Computed values

Al (110)/HfGeTe4 (010) by r²SCAN+rVV10 with HSE06 band edges (remark: this method failed a lab check: a barrier's change between two metals on one substrate) -> φBn 0.656 eV, φBp -0.00422 eV
MoP [P-6m2] by DFT (r2SCAN) -> volume 14.4 Å^3/atom; vs expt.: volume = 14.35 Å³/atom (diffraction)